First-principles data

| Formula | Space group | Method | Remark | Pugh's ratio B/G | P-wave velocity V_P [km s⁻¹] | Shear sound velocity [km s⁻¹] | Average elastic wave velocity v_m [km s⁻¹] | Θ_D [K] | κ_min [W m-1 K-1] | measured |
|---|---|---|---|---|---|---|---|---|---|---|
| ordered ZrNi2Ga0.5Al0.5 | P-3m1 | r2SCAN | metallic, and in good metals electrons carry most of the heat | 2.43 | 5.84 | 3.01 | 3.37 | 412 | 1.1 | - |
| Fe4Ni3 | P6/mmm | r2SCAN | metallic, and in good metals electrons carry most of the heat | 1.77 | 6.33 | 3.60 | 4.00 | 526 | 1.5 | - |
| La5Ti4O15 | P21/c | r2SCAN+U | - | 2.41 | 6.28 | 3.25 | 3.64 | 469 | 1.3 | - |
| Ti2WC3 | C2/m | r2SCAN | metallic, and in good metals electrons carry most of the heat | 1.39 | 8.34 | 5.06 | 5.59 | 769 | 2.2 | - |
| Mg6Cu7 | R-3m | r2SCAN | metallic, and in good metals electrons carry most of the heat | 2.60 | 5.05 | 2.55 | 2.86 | 344 | 0.92 | - |
| anhydrite (CaSO4) | Cmcm | r2SCAN | - | 2.04 | 6.19 | 3.37 | 3.76 | 479 | 1.3 | longitudinal speed of sound 6.096 km/s (anhydrite), transverse speed of sound 3.145 km/s (295 K, Voigt-Reuss-Hill average of measured elastic constants) |
| BaTi2F10 | C2/c | r2SCAN | - | 2.46 | 4.51 | 2.32 | 2.59 | 323 | 0.89 | - |
| Ni6GaAs | P4/mmm | r2SCAN | metallic, and in good metals electrons carry most of the heat | 2.34 | 5.92 | 3.09 | 3.46 | 462 | 1.4 | - |